crystal & symmetry & system & experimental value & theory & remark & cell volume per atom [Å³/atom] \\
\hline
tetragonal MnCo3Ga4 & No. 123 & - & - & DFT (r2SCAN) & - & 12.2 \\
rhombohedral PbZrO3 & No. 148 & - & PbZrO3 (Pbam): volume = 14.25 Å³/atom (300 K, diffraction) & DFT (r2SCAN) & - & 17.2 \\
hexagonal RbZnF3 & No. 194 & - & volume = 14.50 Å³/atom (diffraction) & DFT (r2SCAN) & - & 14.4 \\
cubic Ba2MnTeO6 & No. 225 & - & volume = 13.84 Å³/atom (100 K, diffraction) & hybrid DFT (HSE06) & not the ground state & 13.9 \\
orthorhombic Y2WO6 & No. 19 & - & volume = 12.98 Å³/atom (diffraction) & DFT (r2SCAN) & - & 13.0 \\
tetragonal Co4Ni4Pd & No. 139 & - & - & DFT (r2SCAN) & - & 11.1 \\
cubic Y3Sb5O12 & No. 217 & - & - & DFT (r2SCAN) & - & 15.7 \\
rhombohedral Sc2PbTe & No. 166 & - & - & r2SCAN+rVV10 & - & 25.9 \\
monoclinic Mo16AgAu & No. 12 & - & - & EAM (force field) & - & 15.9 \\
GaAl2N2P & Cm & - & - & HSE12s & - & 13.5 \\
cubic LaAlO3 & - & - & volume = 11.08 Å³/atom (diffraction) & MACE-MPA-0 (machine-learned potential) & - & 11.1 \\
triclinic Mg2Au6ZnAl & No. 2 & - & - & DFT (r2SCAN) & - & 16.9 \\
tetragonal AgAl3As2Se2 & No. 115 & - & - & hybrid DFT (HSE06) & - & 23.8 \\
Cu2Te2S & C2/m & -3% biaxial strain in the (001) plane & - & SOGGA & - & 21.2 \\
tetragonal Ni4Zn3Al & No. 139 & at 7.5 gigapascals & - & HSE03 & - & 11.3 \\
tetragonal TiTaWRu & No. 99 & - & - & vdW-DF2 & - & 16.9 \\